| formula | symmetry | method | remark | result | observed |
|---|---|---|---|---|---|
| Zn3HgS3Te | Pmm2 | GGA-PBEsol | without LO-TO splitting | highest optical phonon frequency at Γ 299 1/cm | - |
| PbSb2O6-type SrSb2O6 | - | r²SCAN+rVV10 | - | V/N 14 Å³ per atom | volume = 14.35 Å³/atom (294 K, diffraction) |